* CsSH (space group I4/m, tetragonal): r²SCAN+rVV10 volume 25.2 Å³/atom
* Mo3SeCl7 (space group P3m1, trigonal): r²SCAN+U+rVV10 volume 24.6 Å³/atom
* LaRuIrAsSi (space group P4mm), 1 + 1 superlattice: MACE-MPA-0 (machine-learned potential) volume 18.3 Å³/atom
* GaBNAs (space group P-6m2, hexagonal), 2 GPa: PBEsol+D3(BJ) (remark: doubtful: it relaxed to a cell whose proportions differ from the given one's by over 8%) volume 14.3 Å³/atom
* Er4GeTe3 (space group Cmmm, orthorhombic): r2SCAN volume 27.5 Å³/atom
* BaO2 (space group C2/m, monoclinic): PET-OMAD-S (machine-learned potential) volume 16.2 Å³/atom; vs expt.: BaO2 (I4/mmm): volume 16.33 Å³/atom (diffraction)
* Cd3CaCs4F12 (space group Im-3m, cubic): r2SCAN volume 18.1 Å³/atom
* SnMnLa2 (space group R3m, rhombohedral): r2SCAN (remark: not the ground state) volume 29.2 Å³/atom
* Ni2CaSi2 (space group I4/mmm, tetragonal): r²SCAN+rVV10 volume 15.0 Å³/atom
* Cr2C (space group Pbcn): r2SCAN volume 10.6 Å³/atom
* ilmenite-type VCuO3 (space group R-3, rhombohedral): HSE06 volume 10.2 Å³/atom
* CoCuAl2 (space group I4/mmm), +1% uniaxial strain along [110]: TM volume 12.0 Å³/atom
* SrP2S6 (space group C2/c, monoclinic): r²SCAN+rVV10 volume 24.4 Å³/atom
* GeSb4Se7 (space group P-3m1, trigonal), 2 GPa: vdW-DF3-opt2 volume 25.0 Å³/atom
* Na (space group Im-3m, cubic), biaxially strained by -2.25% in the (111) plane: vdW-DF3-opt1 (remark: doubtful: the k-mesh, or the interpolation on it, may be too coarse) volume 34.5 Å³/atom; vs expt.: unstrained Na (Im-3m): volume 37.98 Å³/atom (78 K, diffraction)
* Sc6TeO12 (space group R-3, rhombohedral): r2SCAN volume 14.7 Å³/atom